LiSrAlSb₂ [I-4m2] by HSE06 → calculated VBM–CBM gap 0.8 eV
ReO3-type scandium fluoride by HSE03 → calculated VBM–CBM gap 8.4 eV
Pb₂PtI₆ [P2₁/c] by HSE06 → calculated VBM–CBM gap 2.3 eV
CuAlSnSe₄ [I-4] by HSEsol → calculated VBM–CBM gap 1.8 eV; vs expt.: CuAlSnSe4 (tetragonal): band gap 1.9 eV
KH2AsO4 [Fdd2] by GW (G₀W₀@r2SCAN) → calculated VBM–CBM gap 7.7 eV
Li₃CaMg₂N₃ [R3m] by r²SCAN → calculated VBM–CBM gap 1.1 eV
rock-salt sodium chloride [Fm-3m], uniaxial [110] strain of +1.6%, laterally clamped by HSE06@PBE → calculated VBM–CBM gap 6.4 eV; vs expt.: unstrained NaCl (Fm-3m): optical gap 7.9 eV (lowest absorption peak)
potassium hydrogen difluoride [I4/mcm], -2.4% equibiaxial strain in (110) by HSE06@PBE → calculated VBM–CBM gap 9.9 eV
SmRh₂Al₃ [P6/mmm] by PBE (remark: 4f levels left out) → calculated VBM–CBM gap 0.0 eV
PdPtP₄ [P2₁/c] by HSE06 → calculated VBM–CBM gap 0.8 eV
Ba₂MgI₆ [P-3] by HSE06 → calculated VBM–CBM gap 4.0 eV
zinc silicon phosphide(11-20) surface [R3m], 3.8 Å thick by PBEsol → calculated VBM–CBM gap 1.5 eV; vs expt.: bulk ZnSiP2 (chalcopyrite, I-42d): band gap 2.1 eV
cadmium iodide [Pmma] by optB86b-vdW → calculated VBM–CBM gap 1.6 eV; vs expt.: CdI2 (phase not stated): band gap 3.1 eV (bulk)
CsHfF₅ [P4/mmm] by r²SCAN → calculated VBM–CBM gap 7.4 eV
CaSrTi₂O₆ [Amm2], -1% equibiaxial strain in (001) by PBE0 → calculated VBM–CBM gap 4.3 eV
Cs₂CuScI₆ [Fm-3m] by DD-RSH-CAM with spin-orbit coupling → calculated VBM–CBM gap 3.7 eV